DFT results

When orthorhombic Nb-Mo-Al compound NbMo14Al (Cmmm, No. 65) is calculated with DFT (r2SCAN), the absorption cross section per unit volume of a small sphere in water from 400 to 700 nm is 9.3 μm²/μm³ and the absorption cross section per unit volume of a small sphere in water from 700 to 1350 nm is 3.5 μm²/μm³.

When tetragonal PmTeCl (P4/nmm, No. 129) is calculated with r²SCAN+rVV10 (remark: 4f levels left out), the E above hull is 0.0 meV/atom, the theoretical density is 6.41 g cm⁻³ and the ΔHf (incl. SOC) is -2.195 eV atom⁻¹.

We ran DFT-PBE on hexagonal Nd3Ga3Ge2O10S3 (P-62c, No. 190) and found that its E_form is -2.1 eV atom⁻¹.

When hexagonal indium vanadium selenide (InVSe2) (P-6m2, No. 187) (applied [0001]–[1-100] shear of +2.25%) is calculated with PBEsol+DMFT, the long-time d-shell moment in the paramagnet (maximum over sites) is 0.397 μB, the max. d-shell μ_inst is 1.911 μB and the mass enhancement factor is 1.349.

When hexagonal lanthanum nickel tin germanide (La3NiSn3Ge2) (P-62m, No. 189) is calculated with DFT (r2SCAN), the partial DOS of La 5d states at EF per eV and La atom is 0.59, the partial DOS of La 4f states at EF per eV and La atom is 0.089, the partial DOS of Ni 3d states at EF per eV and Ni atom is 0.60, the partial DOS of Sn 5s states at EF per eV and Sn atom is 0.091, the partial DOS of Sn 5p states at EF per eV and Sn atom is 0.32 and the partial DOS of Ge 4s states at EF per eV and Ge atom is 0.060.

When orthorhombic lanthanum ruthenium carbide (LaRuC2) (Amm2, No. 38) is calculated with DFT (r2SCAN), the atomic volume is 15 Å³/atom.

We ran DFT (r2SCAN) on Zr4HfAlN6 (C2/m) and found that its DOS near EF (about ±0.4 eV) is 0.254 states/eV per atom.

When scheelite-type ytterbium(III) phosphate (evaluated at temperature T = 300 K) is calculated with DFT (r2SCAN), the median heat-carrier MFP is 37 nm, the median group velocity vg of the heat carriers is 3.1 km/s and the median lifetime of heat-carrying phonons is 11 ps.

We ran DFT (r2SCAN) on a random mixed crystal of MgxCu1−xO (x = 0.938) (Fm-3m, No. 225) and found that its atomic volume is 9 Å³/atom.

When cubic Gd-Au-Pb compound GdAuPb (F-43m, No. 216) is calculated with DFT (r2SCAN), the E_form is -0.8 eV atom⁻¹.

We ran r²SCAN+rVV10 shifted to the HSE06 gap on monoclinic CsSeH (cesium hydroselenide) (P21/m, No. 11) and found that its optical absorption edge at 1 μm⁻¹ (direct transitions only) is 4.07 eV, its calculated E_onset − Eg is 0.66 eV, its optical absorption edge at 10 μm⁻¹ (direct transitions only) is 4.95 eV, its coefficient of direct absorption for 589 nm light is 0.00 per μm and its ideal solar cell efficiency for a 0.5 μm thick absorber with direct absorption only is 0.4 %.

When the (100) surface plane of suredaite (PbSnS3) (Pb termination above S (out of SnS), S, Sn (out of SnS), S, Pb and S, from the bulk band edges) is calculated with r²SCAN+rVV10, the surface EA is 3.2 eV.

When hexagonal Hf-Pd-Pb compound Hf3Pd2Pb3 (P-62m, No. 189) is calculated with hybrid DFT (HSE06), the E_form is -0.4 eV atom⁻¹.

We ran r²SCAN+U on G-cerium pyrosilicate and found that its mean Ce Bader volume is 18.0 Å³, its mean Si Bader volume is 2.8 Å³ and its mean O Bader volume is 16.1 Å³.

We ran DFT (r2SCAN) on monoclinic bismuth vanadium oxide (BiV2O6) (P21/m, No. 11) and found that its atomic volume is 12 Å³/atom.

We ran r²SCAN+U on UO2 (Fm-3m) and found that its elastic modulus c11 is 379 GPa, its elastic modulus c12 is 117 GPa and its elastic modulus c44 is 65.4 GPa. In the lab, it shows a C11 of 396 GPa (fluorite, single crystal), a C12 of 121 GPa (single crystal, 300 K) and a C44 of 59.7 GPa (experiment of Fritz).

We ran SOGGA11 on triclinic Hg4SSeTe2 (P1, No. 1) (remark: doubtful: it includes the strain energy of another functional's geometry) and found that its total-energy difference E − E(ordered I-42m) is -2.569 meV/atom.

When hexagonal Ti-Pt-Al compound Ti2PtAl3 (P63/mmc, No. 194) (under biaxial strain of +3% in the (0001) plane) is calculated with MACE-MPA-0 (machine-learned potential), the atomic volume is 16 Å³/atom.

When monoclinic YCuSTe (P21/c, No. 14) (applied [010]–[100] shear of +0.75%) is calculated with WC, the calculated band-gap energy is 0.5 eV.

When AgIn3Sn (Fmmm) is calculated with DFT (r2SCAN), the first-neighbor distance r(Ag–In) is 2.88 Å and the minimum Sn–Sn interatomic distance is 3.06 Å.

When conduction-band electrons in orthorhombic cadmium beryllium telluride (CdBeTe2) (Pmn21, No. 31) is calculated with HSE06 + spin-orbit coupling, the Seebeck coefficient S at T = 900 K and doping concentration 1e+18 cm⁻³ is -585 μV/K, the Seebeck coefficient S at T = 900 K and doping concentration 1e+19 cm⁻³ is -389 μV/K, the Seebeck coefficient S at T = 900 K and doping concentration 1e+20 cm⁻³ is -215 μV/K and the Seebeck coefficient S at T = 900 K and doping concentration 1e+21 cm⁻³ is -112 μV/K.

When N on O's site in Y4Ga2O9 (P21/c) (site 4e at 0.32 0.73 0.39, in the growth that favours it most) is calculated with r²SCAN with HSE06 band edges, the formation energy E_f of the defect with charge +3 for a Fermi level at the top of the valence band is -1.74 eV, the formation energy E_f of the defect with charge 0 for a Fermi level at the top of the valence band is 2.73 eV and the formation energy E_f of the defect with charge -1 for a Fermi level at the top of the valence band is 4.99 eV.

When monoclinic lead protactinium selenide (Pb3Pa2Se8) (C2/m, No. 12) is calculated with r²SCAN+rVV10, the calculated SOC-corrected minimum direct gap is 0.67 eV.

When rhombohedral La-Rh-Al compound La2RhAl3 (R-3m, No. 166) is calculated with DFT (r2SCAN), the elastic modulus c11 is 138 GPa, the elastic modulus c12 is 48.5 GPa, the elastic modulus c13 is 64.3 GPa, the elastic modulus c33 is 139 GPa, the elastic modulus c44 is 51.3 GPa and the elastic modulus c14 is -4.0 GPa.